Calculated properties

r2SCAN+rVV10 run on monoclinic La2ZnNiS6 (No. 7) finished: V/N = 20.7 Å³/atom
r²SCAN run on triclinic RuMo2S4 (No. 2) finished: V/N = 19.6 Å³/atom
SevenNet-0 (machine-learned potential) run on orthorhombic YZrNO2 (No. 24), P = 12 GPa finished: V/N = 12.8 Å³/atom
r²SCAN run on fergusonite HoNbO4 finished: V/N = 12.1 Å³/atom
r²SCAN run on CaLa3Sn12 (P4/mmm) finished: V/N = 27.4 Å³/atom
GGA-PBEsol run on cubic MnPd7 (No. 225) (remark: not the ground state) finished: V/N = 14.5 Å³/atom
BLYP run on monoclinic Ba3Ta2Se9 (No. 14) (remark: it relaxed far from the starting structure) finished: V/N = 34.6 Å³/atom; vs expt.: volume = 28.37 Å³/atom (273 K, diffraction)
r²SCAN run on monoclinic Ba5Sr7 (No. 12) finished: V/N = 59.3 Å³/atom
r²SCAN run on orthorhombic Ta2Nb2AsN3 (No. 25), ε_biax = -0.8% in the (001) plane finished: V/N = 12.3 Å³/atom
EAM (force field) run on Pt7Pd (Fm-3m), +0.75% biaxial strain in the (001) plane finished: V/N = 15.0 Å³/atom
GGA-PBEsol run on Co2NiCdN (P4/mmm) finished: V/N = 10.9 Å³/atom
GGA-PBEsol run on monoclinic CdGeZn2O4 (No. 10) finished: V/N = 11.2 Å³/atom
LDA run on rhombohedral Cr3Bi2 (No. 166) finished: V/N = 17.6 Å³/atom
r²SCAN run on orthorhombic SnO2 (No. 62) finished: V/N = 13.2 Å³/atom; vs expt.: SnO2 (P42/mnm): volume = 11.92 Å³/atom (diffraction)
r²SCAN run on trigonal ScMgPd2Ga2 (No. 164) finished: V/N = 16.7 Å³/atom
r2SCAN+rVV10 run on orthorhombic ScAlP2 (No. 31) finished: V/N = 20.3 Å³/atom
GGA-PBEsol run on tetragonal Mo5Si3 (I4/mcm), +1.5% uniaxial strain along [110] finished: V/N = 14.2 Å³/atom; vs expt.: unstrained Mo5Si3 (I4/mcm): volume = 14.17 Å³/atom (diffraction)
r²SCAN run on orthorhombic BaRh2Ge4S6 (No. 61) finished: V/N = 20.0 Å³/atom; vs expt.: volume = 19.70 Å³/atom (293 K, diffraction)
r²SCAN run on hexagonal Ba3InRh2O9 (No. 194) finished: V/N = 14.1 Å³/atom
HSE run on LaCuS2 (P3m1) finished: V/N = 23.1 Å³/atom; vs expt.: LaCuS2 (P21/c): volume = 20.86 Å³/atom (diffraction)
GGA-PBEsol run on HfNbCSb (P-3m1) finished: V/N = 16.2 Å³/atom
r2SCAN+U run on CuMnTeO6 (Pc) finished: V/N = 10.3 Å³/atom
SCAN run on pyrochlore Y2Ti2O7 (Fd-3m) finished: V/N = 11.7 Å³/atom; vs expt.: volume = 11.70 Å³/atom (293 K, diffraction)
GGA-PBEsol run on alpha-PbO2-type MgH2, +0.8% uniaxial strain parallel to [010] finished: V/N = 9.8 Å³/atom; vs expt.: unstrained MgH2 (P42/mnm): volume = 10.27 Å³/atom (diffraction)
r²SCAN run on orthorhombic BaSrPbO4 (No. 63) finished: V/N = 17.0 Å³/atom
optB86b-vdW run on orthorhombic MnCoPtNi (No. 47), ε_biax = -0.75% in the (001) plane finished: V/N = 12.0 Å³/atom
PBEsol0+SOC run on Mg2AsP7 (P1), -1% biaxial strain in the (001) plane finished: V/N = 19.4 Å³/atom
MACE-MPA-0 (machine-learned potential) run on V4Pd4AgAu3 (C2), -0.5% biaxial strain in the (001) plane finished: V/N = 15.4 Å³/atom
r2SCAN+rVV10 run on tetragonal Sr2CaCl6 (No. 136) finished: V/N = 31.2 Å³/atom
PET-MAD-S 1.6 (machine-learned potential) run on Ag3InAl2Se6 (I-4) finished: V/N = 25.7 Å³/atom
r²SCAN run on Pt0.508Ir0.492 (No. 225), random solid solution finished: V/N = 14.8 Å³/atom
HSE run on orthorhombic Ti3C (No. 63) finished: V/N = 13.2 Å³/atom